Calculated properties

Task: estimate the r2SCAN result for SrPdZn4 in Pmma.
Answer: density of states at the Fermi energy 0.42 per eV per atom

Task: estimate the PBEsol result for Li-site Zn (14-fold site) in Li3MgAl4 in P-4m2 (1 of 12 replaced).
Answer: density of electronic states g(E) within roughly 0.4 eV on either side of the Fermi level 0.325 states/eV per atom

Task: estimate the r²SCAN+rVV10 result for AlInAs2(100) [zincblende (110)] with a Sm2O2Te(103) overlayer.
Answer: separation work 0.95 J/m², shortest distance across the interface 1.82 Å and interfacial dipole -1.62 eV

Q: What does GFN1-xTB (tight binding) give for Nb6W in R-3?
A: The lowest Γ-point phonon frequency excluding acoustic modes (imaginary reported as negative) is 77.21 cm^-1.

Q: What does r2SCAN give for Sc8Ag in I4/mmm?
A: The worst-axis ρ_0λ is 47.6 ×10⁻¹⁶ Ω m² and the current spin polarisation P is 19 %.

Task: estimate the r2SCAN result for Sr8InAl2 in Immm.
Answer: density of states at the Fermi energy 0.39 per eV per atom

Q: What does r²SCAN+rVV10 give for Rb2PoSe4 in C2/m?
A: The phonon free energy at 50 K is 17 meV atom⁻¹, the phonon free energy at 100 K is 9 meV atom⁻¹, the phonon free energy at 200 K is -23 meV atom⁻¹, the phonon free energy at 298 K is -66 meV atom⁻¹, the phonon free energy at 600 K is -243 meV atom⁻¹ and the phonon free energy at 1000 K is -538 meV atom⁻¹.

Task: estimate the r2SCAN result for the (11-23) facet of Li2Co in R-3m.
Answer: work function φ 2.78 eV

Task: estimate the r2SCAN result for LiTlIrF6 in C2/c.
Answer: formation enthalpy -2.12 eV atom⁻¹

Q: What does r²SCAN+rVV10 give for Rb3I2Br in P-3m1?
A: The electron effective mass in the ab plane is 0.37 m₀ and the electron effective mass m_e* along the c direction is 0.35 m₀.

Task: estimate the PET-OMAD-S+D3(BJ) (machine-learned potential) result for C40 CrSi2 in P6222 (-1.2% uniaxial strain along [0001]).
Answer: V/N 11.2 Å³ per atom
Experiment gives unstrained CrSi2 (P6422) a volume of 12.02 Å³/atom (diffraction).

Task: estimate the r2SCAN result for ScPt4In3 in I4/mmm.
Answer: V_zz(Sc) 0.09 ×10²¹ V/m², EFG asymmetry parameter η at the Sc site 0.00, abs(C_Q) for Sc 0.473 MHz and highest NQR transition frequency for Sc 0.101 MHz

Q: What does r²SCAN+rVV10 give for BaSn2Bi2 in R-3m?
A: The imaginary part of the interband dielectric function at 0.5 eV is 12, the imaginary part of the interband dielectric function at 0.75 eV is 22, the imaginary part of the interband dielectric function at 1 eV is 21, the imaginary part of the interband dielectric function at 1.25 eV is 23, the imaginary part of the interband dielectric function at 1.5 eV is 24 and the imaginary part of the interband dielectric function at 2 eV is 32.

Q: What does r2SCAN give for LaAuGa2 in R-3m (biaxially strained by -1.5% in the (0001) plane)?
A: The lowest Γ-point phonon frequency excluding acoustic modes (imaginary reported as negative) is 73.93 cm^-1.

Q: What does r2SCAN give for BaAg4La in F-43m?
A: The formation enthalpy is -0.12 eV atom⁻¹.

Q: What does GW (G0W0@r²SCAN) give for Ag2SiO3 in P212121?
A: The computed E_g is 2.34 eV.

Task: estimate the r2SCAN result for the (010) facet of RuCuO4 in P2_1/c (8.7 Å slab).
Answer: density of electronic states g(E) within roughly 0.2 eV on either side of the Fermi level 0.532 states/eV per atom

Task: estimate the r2SCAN result for BaSrAg2Se2F2 in P4mm.
Answer: incompressibility 56 GPa

Task: estimate the r2SCAN result for Nb2FePdSn2 in I-42d.
Answer: hole eff. mass (ab plane) 1.1 m₀ and m_h* along c 16 m₀

Task: estimate the HSE06 result for GdSeAt in Pmmn.
Answer: computed E_g 2.80 eV

Task: estimate the r2SCAN result for Sc2VC2 in C2/c.
Answer: shear modulus μ 105 GPa, Young's modulus (Y) 251 GPa, Poisson ratio 0.20, calculated density 4.03 g/cm³, modulus of hydrostatic compression 137 GPa and universal anisotropy index (5G_V/G_R + K_V/K_R − 6) 0.33

Q: What does r²SCAN+rVV10 give for amorphous titanium gallium oxide (Ga/(Ti+Ga) = 0.16) (remark: a learned potential made the glass)?
A: The mass density (ρ) is 4.120 g/cm³, the Young's modulus (Y) is 127.451 GPa, the average cation coordination number is 5.512, the average bond distance is 1.933 Å and the formation energy is -3.104 eV atom⁻¹.

Task: estimate the PBEsol result for TaV5Rh2 in P-4m2 (biaxially strained by -2% in the (001) plane).
Answer: computed E_g 0.00 eV

Q: What does r2SCAN give for Sr2Pd4SnGe3 in P-4m2?
A: The partial DOS of Sr 4d states at E_F per eV and Sr atom is 0.42, the partial DOS of Pd 4d states at E_F per eV and Pd atom is 0.28, the partial DOS of Sn 5s states at E_F per eV and Sn atom is 0.057, the partial DOS of Sn 5p states at E_F per eV and Sn atom is 0.42, the partial DOS of Ge 4s states at E_F per eV and Ge atom is 0.046 and the partial DOS of Ge 4p states at E_F per eV and Ge atom is 0.56.